Calculated properties

With r2SCAN+U, we obtain for Ra₂CuSi₂O₇ in P4̄2₁m, no. 113 a Néel temperature T_N of 8.8 K, a T_ord (mean field) of 17 K, a θ_CW of -17 K, a spin wave (SW) bandwidth W_SW of 8.6 meV, a maximum magnon propagation speed of 5.5 km/s and a smallest spin wave velocity of 0.77 km/s. With r2SCAN+rVV10, we obtain for RbGdSiS₄ in Pnma, no. 62 a Néel temperature T_N of 0.31 K, a T_ord (mean field) of 2.0 K, a θ_CW of -1.7 K, a spin wave (SW) bandwidth W_SW of 0.17 meV and a maximum magnon propagation speed of 0.042 km/s. With DFT-r2SCAN, we obtain for SrFeGe₃ in I4mm, no. 107 (remark: With all its spins parallel, the crystal lies 9.8 meV per spin above this order in r2SCAN, which is far less than in the model. So its spins don't follow the model, and none of these values can be relied on) a Néel temperature T_N of 270 K, a T_ord (mean field) of 312 K, a θ_CW of -219 K, a spin wave (SW) bandwidth W_SW of 88 meV, a maximum magnon propagation speed of 48 km/s and a smallest spin wave velocity of 38 km/s. With DFT-r2SCAN, we obtain for BeMnSe₂ in I4̄2d, no. 122 a Néel temperature T_N of 222 K, a T_ord (mean field) of 353 K, a θ_CW of -371 K, a spin wave (SW) bandwidth W_SW of 39 meV, a maximum magnon propagation speed of 16 km/s and a smallest spin wave velocity of 11 km/s. With r2SCAN+U, we obtain for Co2P3O10 in P-1 a Néel temperature T_N of 30 K, a T_ord (mean field) of 69 K and a θ_CW of -49 K. With r2SCAN+rVV10, we obtain for KIrHCl₆ in P1, no. 1 a Néel temperature T_N of 43 K, a T_ord (mean field) of 104 K, a θ_CW of -104 K, a spin wave (SW) bandwidth W_SW of 54 meV and a maximum magnon propagation speed of 43 km/s. Calculations on marinite Li₂Mn(SO₄)₂ with r2SCAN+U yield a Néel temperature T_N of 6.1 K, a T_ord (mean field) of 9.1 K, a θ_CW of -12 K, a spin wave (SW) bandwidth W_SW of 1.1 meV, a maximum magnon propagation speed of 0.70 km/s and a smallest spin wave velocity of 0.19 km/s. Calculations on Ca₂NiWO₆ in C2/m, no. 12 with r2SCAN+U yield a Néel temperature T_N of 32 K, a T_ord (mean field) of 41 K, a θ_CW of -47 K, a spin wave (SW) bandwidth W_SW of 11 meV and a maximum magnon propagation speed of 7.7 km/s. Experimentally, Ca2NiWO6 (P21/c) has a Néel temperature of 52.5 K (by magnetic susceptibility, on a polycrystal). With r2SCAN+U, we obtain for LiMnVO₄ in Cmcm, no. 63 a Néel temperature T_N of 25 K, a T_ord (mean field) of 48 K, a θ_CW of -30 K, a spin wave (SW) bandwidth W_SW of 5.1 meV, a maximum magnon propagation speed of 2.0 km/s and a smallest spin wave velocity of 0.81 km/s. Calculations on Y₅Al in P4/mmm, no. 123 with DFT-r2SCAN yield a Néel temperature T_N of 356 K, a T_ord (mean field) of 606 K, a θ_CW of 55 K, a spin wave (SW) bandwidth W_SW of 603 meV and a maximum magnon propagation speed of 46 km/s. Calculations on Rb₂WBr₂F₄ in I4/mmm, no. 139 with r2SCAN+U+rVV10 yield a Néel temperature T_N of 3.5 K, a T_ord (mean field) of 5.1 K, a θ_CW of -7.6 K, a spin wave (SW) bandwidth W_SW of 1.7 meV, a maximum magnon propagation speed of 0.86 km/s and a smallest spin wave velocity of 0.42 km/s. Calculations on SrBiRhO6 in P-31c with DFT-r2SCAN yield a Néel temperature T_N of 166 K, a T_ord (mean field) of 351 K, a θ_CW of 351 K and a spin wave (SW) bandwidth W_SW of 143 meV. With DFT-r2SCAN, we obtain for BaNbF₆ in P1̄, no. 2 a Néel temperature T_N of 0.78 K, a T_ord (mean field) of 1.7 K and a θ_CW of -1.5 K. Calculations on CaCoTeO5 in C2/c with r2SCAN+U yield a Néel temperature T_N of 23 K, a T_ord (mean field) of 32 K, a θ_CW of -32 K, a spin wave (SW) bandwidth W_SW of 5.5 meV, a maximum magnon propagation speed of 3.2 km/s and a smallest spin wave velocity of 1.4 km/s. Calculations on Ba3Ir2O9 in R-3c with DFT-r2SCAN yield a Néel temperature T_N of 138 K, a T_ord (mean field) of 295 K, a θ_CW of -304 K, a spin wave (SW) bandwidth W_SW of 57 meV, a maximum magnon propagation speed of 28 km/s and a smallest spin wave velocity of 13 km/s. With r2SCAN+U+rVV10, we obtain for MnGaCl₅ in C2/c, no. 15 a Néel temperature T_N of 16 K, a T_ord (mean field) of 50 K, a θ_CW of -55 K, a spin wave (SW) bandwidth W_SW of 5.3 meV, a maximum magnon propagation speed of 3.5 km/s and a smallest spin wave velocity of 0.26 km/s.